First-principles data

With r2SCAN, we obtain for the Mössbauer signal from 119Sn nuclei in LiSn₂F₅ [Cc] an average Mössbauer isomer shift (IS) referenced to CaSnO₃ or SnO₂ of 3.66 mm/s.
Calculations on CsK₂AuO₂ [Pnma] with r2SCAN yield a bulk modulus B of 29 GPa.
With r2SCAN+rVV10, we obtain for a neutral Te vacancy in CuGaTeSe [Cc] (Te-rich regime) a formation energy E_f of 2.64 eV.
Calculations on Sc2SbSe [Pmmn] with r2SCAN yield a formation energy from the elements of -1.46 eV atom⁻¹.
Calculations on Ti₂InP [P6₃/mmc] with r2SCAN yield a formation energy from the elements of -0.81 eV atom⁻¹.
With HSE06, we obtain for C₂₄H₂₂N₄O₆ [P1̄] a theoretical E_gap of 2.66 eV.
Calculations on Hf replacing Nb in K₃NbSe₄ [Pnma] (under the most favorable growth conditions for the defect) with r2SCAN+rVV10 with HSE06 band edges (remark: further charges may be stable) yield a formation energy ΔEf with the Fermi level at the center of the bandgap of 0.24 eV.
With r2SCAN+rVV10, we obtain for SmBr₃ [Cmcm] a single-crystal elastic constant C11 of 75.9 GPa, a single-crystal elastic constant C12 of 14.6 GPa, a single-crystal elastic constant C13 of 28.4 GPa, a single-crystal elastic constant C22 of 26.3 GPa, a single-crystal elastic constant C23 of 9.2 GPa and a single-crystal elastic constant C33 of 71.1 GPa.
Calculations on Ge₄Re₃Te₃ [Im3̄m] with HSE06 yield a theoretical E_gap of 1.09 eV.
With r2SCAN+rVV10, we obtain for Nb₃MoSeS₇ [R3m] a net magnetization of 0.12 T and a P(EF) of -75 %.
Measurements on BaSi2 (orthorhombic, Pnma) find a highest zone-centre phonon of 486 cm⁻¹ (film, Raman microscopy). With PBEsol, we obtain for BaSi₂ [P6/mmm] (uniaxially strained by +1% along [112̄0]) (remark: without LO-TO splitting) a highest-frequency Γ mode without LO–TO splitting of 435 cm⁻¹.
With HSE06, we obtain for Sc₃In₃ZrSe₈ [R3̄m] a theoretical E_gap of 0.29 eV.